Computed values

LuCo2Ge2 (I4/mmm)
functional: PBEsol+DMFT
largest lasting moment of a d shell in the paramagnet: 0.169 μB
largest instantaneous moment of a d shell: 1.396 μB
mass enhancement of the quasiparticles: 1.310

HfZrMoRh intermetallic (P4mm, no. 99), at a pressure of 3 GPa
functional: LDA
volume: 16.7 Å³ per atom

Ba2AgAu6Ga intermetallic (R-3m, no. 166)
functional: r²SCAN
unscreened plasma energy of free electrons: 4.02 eV
least unscreened plasma energy over polarisations: 2.81 eV
plasmonic quality −ε1/ε2 at 633 nm: 0.14
sunlight absorbed by an opaque piece: 41 %
daylight through a 10 nm film: 29 %
width of hyperbolic range: 0.00 eV

NbCuGe (Pnma)
functional: r²SCAN
states at the Fermi level per eV per atom of its element (Nb 4d): 0.21
states at the Fermi level per eV per atom of its element (Cu 3d): 0.028
states at the Fermi level per eV per atom of its element (Ge 4s): 0.003
states at the Fermi level per eV per atom of its element (Ge 4p): 0.034

BeCd3S2Se2 (R3m)
functional: PBEsol
lowest optical phonon at the zone centre (negative if imaginary): 28.77 cm⁻¹

Ag4Te3S8 (R-3m, no. 166)
functional: r²SCAN
formation energy: 0.05 eV per atom

Hg3AsSe4I (P63mc, no. 186), at a temperature of 300 K
functional: r2SCAN+rVV10
lattice thermal conductivity: 0.43 W/(m K)
isotopically pure lattice thermal conductivity: 0.43 W/(m K)
lattice thermal conductivity in 100 nm grains: 0.34 W/(m K)
lattice thermal diffusivity: 0.31 mm²/s
isochoric heat capacity: 1.39 MJ/(m³ K)
heat capacity weighted anharmonic linewidth percent of frequency: 7.6

antimony telluroiodide (C2/m, no. 12)
functional: r2SCAN0
lattice constant a: 14.276 Å
lattice constant b: 4.271 Å
lattice constant c: 9.588 Å
cell angle β: 130.06 degrees
measured: a = 13.698, b = 4.229, c = 9.191 Å (monoclinic, single crystal, single-crystal XRD, on the paper's own axes)